When an ultrathin sheet of CuBi (space group No. 51) (1 layer) is calculated with r2SCAN+D3(BJ), the vacuum work function is 3.87 eV.
We ran r²SCAN on a (10-11)-oriented surface of Ca2Mg2Zn15 (space group No. 166) and found that its vacuum work function is 3.76 eV.
When the (10-10) surface of Cr2P (space group P-62m) (ending in Cr over P) is calculated with r²SCAN, the vacuum work function is 4.49 eV.
When a (210)-oriented surface of PdB2O4 (space group No. 122) is calculated with r²SCAN, the vacuum work function is 6.21 eV.
We ran r²SCAN on a (100)-oriented surface of YNbSi (space group No. 129) (7.9 Å film) and found that its vacuum work function is 3.66 eV.
When a (101)-oriented surface of RhPtSb (space group No. 62) is calculated with r²SCAN, the vacuum work function is 4.76 eV.
We ran r²SCAN on a (010)-oriented surface of RuIrCo3 (space group No. 44) (7.1 Å film) (remark: doubtful) and found that its vacuum work function is 4.63 eV.
When the (001) surface of AuAg2Sn4 (space group C2/m) (5.5 Å film) is calculated with r²SCAN, the vacuum work function is 4.29 eV.
When the (100) surface of HfMn2P2 (space group I4/mmm) (5.7 Å film) is calculated with GGA-PBEsol, the vacuum work function is 4.53 eV.
When a (010)-oriented surface of InSbTe4 (space group No. 12) (8.6 Å film) is calculated with mBEEF, the vacuum work function is 5.17 eV.
When a (10-10)-oriented surface of La6ZnBi2 (space group No. 189) (15.0 Å film) is calculated with GGA-PBEsol, the vacuum work function is 2.93 eV.
We ran r²SCAN on a (100)-oriented surface of BaCaSn3 (space group No. 64) (2 Ca termination above Ba) and found that its vacuum work function is 2.05 eV.
We ran r²SCAN on a (100)-oriented surface of La2MgGa7 (space group No. 115) (LaMgGa3 termination above LaGa4) and found that its vacuum work function is 3.70 eV.
We ran r²SCAN on a (0001)-oriented surface of Nb4AlC3 (space group No. 194) (Al termination above Nb) and found that its vacuum work function is 4.27 eV.
We ran r²SCAN on a (201)-oriented surface of LaNiAsH (space group No. 129) (no spin) and found that its vacuum work function is 3.68 eV.
We ran r2SCAN+rVV10 on a (210)-oriented surface of ThTcGe2 (space group No. 62) and found that its vacuum work function is 4.18 eV.
When a (001)-oriented surface of Ag2ClF2 (space group No. 70) (4.7 Å film) is calculated with HSE, the vacuum work function is 6.96 eV.
When the (31-3) surface of Li5Mg2Ag5 (space group C2/m) is calculated with r²SCAN, the vacuum work function is 3.77 eV.
When the (110) surface of USb (space group Pm-3m) is calculated with r²SCAN, the vacuum work function is 3.93 eV.
We ran HSE on a (101)-oriented surface of SrRh2As2 (space group No. 139) (15.2 Å film) and found that its vacuum work function is 4.30 eV.
When a (10-10)-oriented surface of Ca3Rh4Al12 (space group No. 194) (2 Ca termination above 4 Al) is calculated with r²SCAN, the vacuum work function is 2.91 eV.
When the (111) surface of A15 V3Ge (space group Pm-3n) (ending in Ge over 3 V) is calculated with r²SCAN, the vacuum work function is 4.11 eV.
We ran r²SCAN on a (310)-oriented surface of ScNb4C4 (space group No. 87) (Nb termination above ScNb2C4) and found that its vacuum work function is 3.62 eV.
We ran r²SCAN on a (100)-oriented surface of η-carbide W6Fe6C (2 Fe termination above W) and found that its vacuum work function is 4.38 eV.
When a (100)-oriented surface of TbAgAs2 (space group No. 62) (2 As termination above Tb) is calculated with r²SCAN, the vacuum work function is 5.51 eV.
When the (101) surface of C54 TiSi2 (space group Fddd) is calculated with r²SCAN, the vacuum work function is 4.95 eV. When TiSi2 (Fddd) is measured, the work function is 3.95 eV.
We ran BEEF-vdW on the (001) surface of V11Fe (space group Immm) (18.6 Å film) and found that its vacuum work function is 4.89 eV.
We ran r²SCAN on a (110)-oriented surface of Th3In5 (space group No. 63) (In termination above In and 2 Th) and found that its vacuum work function is 3.72 eV.
When the (0001) surface of Sc8CO3N3 (space group R-3m) (ending in Sc over 3 N) is calculated with r²SCAN, the vacuum work function is 1.38 eV.
When a (0001)-oriented surface of Y2C (space group No. 164) (Y termination above C) is calculated with r2SCAN+rVV10, the vacuum work function is 3.64 eV. When Y2C (R-3m) is measured, the work function is 2.9 eV (polycrystal, photoelectron spectroscopy).
When the (001) surface of LaNiRuB2 (space group I-4m2) (ending in half a plane of La over B) is calculated with r²SCAN, the vacuum work function is 1.75 eV.
We ran r²SCAN on a (221)-oriented surface of Mn5Fe3 (space group No. 65) (Mn5Fe3 termination above Mn5Fe3) and found that its vacuum work function is 4.65 eV.